DFT results

IrCd₂Li₃O₆ (space group #12)
functional: r²SCAN
magnetization M: 0.00 μB per atom

Na (110)/Mo₂GaC (0001) stack
functional: r²SCAN+rVV10
work of separation W_sep: 1.47 J/m²
minimum atom–atom distance between film and substrate: 2.99 angstrom
work function of the film minus that of the substrate: -1.86 eV

Sn₂AgCuCa (space group #119)
functional: r²SCAN
reflectance trough wavelength: 720 nm
R at the reflectance dip: 39 %

VMgF₆ (space group #12)
functional: r²SCAN+U
electron m* (∥ b): 11 m0
conduction-band effective mass at 14° from the normal to the (001) plane: 13 m0
electron effective mass me* at 14° from a: 28 m0

CsRbGd2S4 (space group P-6m2)
functional: r²SCAN+rVV10
volume: 28.4 Å3/atom

C₂N₂Te (space group #64), P = 3 GPa
functional: r²SCAN+rVV10
calculated Eg: 3.07 eV

In₆SrBa (space group #25)
functional: r²SCAN
real part of the dielectric constant at a wavelength of 633 nm: -3.2
Im(ε) at 633 nm: 24

Im-3m Mo(111) on P63/mmc BN(0001), fit 2
functional: r²SCAN+rVV10
remark: this method failed a lab check: work of separation
work of separation W_sep: 0.511 J/m²

Li₂O (111)/WS₂ (0001) heterojunction
functional: r²SCAN+rVV10 with HSE06 band edges
VBO (film − the substrate): 0.159 eV
CBO (film − the substrate): 5.32 eV

Mn5CoNi (space group R3m), +1% biaxial strain in the (0001) plane
functional: GGA-PBEsol
volume: 10.4 Å3/atom

Mg₂Ca₁₀Sr (space group #69)
functional: r²SCAN
magnetization M: 0.05 μB per atom

Ni₂S (space group #15)
functional: r²SCAN
electric field gradient Vzz at Ni: -6.15 ×10²¹ V/m²
Ni quadrupolar asymmetry parameter ηQ: 0.30
magnitude of CQ(Ni): 24.1 MHz
highest pure quadrupole resonance frequency of nickel: 12.2 MHz
electric field gradient Vzz at S: -3.61 ×10²¹ V/m²
S quadrupolar asymmetry parameter ηQ: 0.31

EuBr2·6H2O (space group P321)
functional: r²SCAN+rVV10
convex hull distance ΔE_hull: 0.0 meV/atom
cohesive energy: 3.67 eV atom⁻¹
D_calc: 3.00 g/cm3

GaAlP₂O₈ (space group #5), T/K = 300
functional: r²SCAN
median speed of heat-carrying phonons: 2.9 km/s

InNi₂Sc₄Si₄ (space group #12)
functional: r²SCAN
electric field gradient Vzz at Ni: -1.14 ×10²¹ V/m²
Ni quadrupolar asymmetry parameter ηQ: 0.92
magnitude of CQ(Ni): 4.46 MHz
highest pure quadrupole resonance frequency of nickel: 2.52 MHz
electric field gradient Vzz at In: -4.01 ×10²¹ V/m²
In quadrupolar asymmetry parameter ηQ: 0.79

Pd₃La₂Ge (space group #69)
functional: r²SCAN
per-atom electron population of the occupied La(5d) states: 1.9
barycentre of the filled part of the La 5d band referenced to the Fermi energy: -2.32 eV
per-atom electron population of the occupied La(4f) states: 0.2
barycentre of the filled part of the La 4f band referenced to the Fermi energy: -1.87 eV
per-atom electron population of the occupied Pd(4d) states: 9.3
barycentre of the filled part of the Pd 4d band referenced to the Fermi energy: -3.02 eV

V₂AlC (vanadium aluminum carbide), thin film exposing the (11-20) face, around 7 Å in thickness, indices relative to the ordered structure's axes
functional: GGA-PBEsol
E_vac − EF: 3.75 eV

vacancy-ordered double perovskite cesium titanium bromide, lattice fixed to that of Cs₂ZrBr₆
functional: HSE
calculated Eg: 2.89 eV
experimental value: unstrained Cs2TiBr6 (Fm-3m): optical gap = 1.76 eV (diffuse reflectance)

ZrTe₃ (zirconium tritelluride) (space group #63), (110) facet
functional: r²SCAN+D4
E_vac − EF: 4.98 eV

VAu (space group P4/mmm)
functional: PET-OMat-S (machine-learned potential)
GH: 55.72 GPa
Young's modulus (Voigt–Reuss–Hill average): 148.5 GPa
elastic constant C11: 203.7 GPa
elastic constant C12: 101.2 GPa
elastic constant C13: 125.4 GPa
elastic constant C33: 227.5 GPa

Ga₃Cr₄Sc₂N₃ (space group #15)
functional: r²SCAN
conduction-band density-of-states effective mass: 3.1 m0
300 K effective density of conduction-band states NC: 1.4e+20 cm^-3
energy difference from the first conduction band to the next with the same spin: 0.02 eV
mh: 0.87 m0
m*_DOS,h: 1.2 m0
Nv at 300 K: 3.3e+19 cm^-3

RbMg4Sb2As (space group P4/mmm)
functional: r²SCAN+rVV10
conduction-band density-of-states effective mass: 0.30 m0
300 K effective density of conduction-band states NC: 4.2e+18 cm^-3
E_CB2 − E_CB1: 0.31 eV
mh: 0.60 m0
m*_DOS,h: 1.6 m0
Nv at 300 K: 5e+19 cm^-3

La2AgMg (space group Amm2)
functional: HSE
frequency of the lowest Γ-point optical mode (negative values denote imaginary frequencies): 69.06 cm⁻¹

Cu2CoSiS4 (space group I-42m)
functional: r²SCAN and PBEsol+U
optical dielectric constant: 10.2
ionic dielectric constant: 1.87
optical refractive index: 3.19
Δn: 0.044
reflectance in the transparent region below the gap: 0.274
clamped-ion polarisability: 25.3 Å³ per formula unit

Cu3Bi (space group Pm-3m)
functional: r²SCAN
volume: 15.6 Å3/atom

ZnSnAs₂ (zinc tin arsenide) (space group #115), T/K = 600
functional: r²SCAN+rVV10
phonon frequency below which 50% of the heat is carried for a grain size of 100 nm: 57 cm⁻¹
phonon frequency below which 90% of the heat is carried for a grain size of 100 nm: 119 cm⁻¹

Im-3m Mo(100) on R3m GeTe(11-20)
functional: r²SCAN+rVV10
remark: this method failed a lab check: work of separation
work of separation W_sep: 3.25 J/m²

C₂HgN₂Se₂ (space group #14)
functional: HSE06+BSE
exciton binding energy (lowest direct state): 1.042 eV
lowest optically allowed excitonic transition energy: 2.646 eV

ZnK₂GeO₄ (space group #82)
functional: GGA-PBEsol
remark: without LO-TO splitting
ω_max(Γ): 748 cm⁻¹
experimental value: ZnK2GeO4 (Pca21): highest zone-centre phonon = 801.5 cm⁻¹ (powder, Raman)

a-InGaZnO4, Te dopant on a Ga site
functional: HSE
remark: this method failed its lab check; a learned potential made the glass; only 3 of 6 sites gave a value; often metastable
standard deviation of the (+1/0) charge transition level above the VBM across sites: 0.08 eV

Bi₄Ba₈OF₂ (space group #139)
functional: r²SCAN+rVV10
elastic stiffness constant C11: 69.5 GPa
elastic stiffness constant C12: 25.5 GPa
elastic stiffness constant C13: 18.6 GPa
elastic stiffness constant C33: 74.1 GPa
elastic stiffness constant C44: 16.5 GPa
elastic stiffness constant C66: 28.3 GPa

Pt₅Nb (space group #65)
functional: r²SCAN
density of states at the Fermi level: 0.75 per eV per atom